Calculations on LiInSe2 (R-3m, no. 166) with mBJ yield a computed band gap of 1.65 eV. As measured, LiInSe2 (Pna21) has a band gap of 2.86 eV. With HSE06@PBE, we obtain for the (0001) ilmenite MgSnO3 surface (film thickness 4.7 Å) a computed smallest direct gap of 4.859 eV. Calculations on TlBa2SbO6 (P-3m1, no. 164) with DFT-r2SCAN yield a volume of 15.5 Å³ per atom. Calculations on monoclinic As2Te3 with DFT-HSE06 yield a computed band gap of 0.76 eV. Experiment gives As2Te3 (C2/m) a band gap of 0.46 eV (alpha, monoclinic). With DFT-r2SCAN, we obtain for Be3B2N4 (P63/mmc) a density of 3.02 g/cm³, an energy above competing phases of 228 meV/atom and a cohesive energy of 5.83 eV/atom. With DFT-PBEsol, we obtain for wurtzite ZnS (P63mc) (+0.5% uniaxial strain along [0001]) a volume of 19.2 Å³ per atom. When unstrained ZnS (P63mc) is measured, the volume is 19.81 Å³/atom (diffraction). With rev-vdW-DF2, we obtain for PdI2Br2 (Pbam, no. 55) a volume of 30.3 Å³ per atom. Calculations on Cs2Ca2BrCl5 (I422, no. 97) with r2SCAN+rVV10 yield a density of 3.17 g/cm³, an energy above competing phases of 2 meV/atom and a cohesive energy of 4.01 eV/atom. With DFT-PBE, we obtain for K3NaCr2O8 (P-3m1) a static permittivity of 10.8. Calculations on Nb substituting for Ti in TiS2 (I41/amd) (1 in 8) with revPBE (remark: doubtful: it includes the strain energy of another functional's geometry) yield a substitution energy of 0.85 eV. Calculations on Li4NiSbO6 (C2, no. 5) (double counting: following, kelvin: 600) with PBEsol+DMFT at 600 K, paramagnetic yield a paramagnet's largest lasting local moment along one axis by DMFT of 1.0 μB and a largest instantaneous local moment along one axis by DMFT of 1.34 μB. Calculations on cubic InP (F-43m, no. 216) with DFT-PBEsol yield a volume of 25.4 Å³ per atom. In experiments on it, the volume is 25.03 Å³/atom (diffraction). Calculations on L12 AuCu3 (pressurized to 8 GPa) with PET-OMAD-S (machine-learned potential) yield a bulk modulus of 201 GPa. In experiments on AuCu3 (Pm-3m) at ambient pressure, the bulk modulus is 152 GPa. With PBEsol, for the best-conducting or the mean polarisation, we obtain for CaZn2Ga2 (I4/mmm, no. 139) (wavelength: 633, thickness: 10) an energy of the lowest plasmon for the best-conducting or the mean polarisation of 12.76 eV. Calculations on Hf2TaC3 (P-3m1) with DFT-r2SCAN (remark: without LO-TO splitting) yield a top optical phonon of 661 cm⁻¹. With r2SCAN+rVV10, we obtain for PdNb2Se5 (C2/m, no. 12) a net moment of 0.00 μB per atom.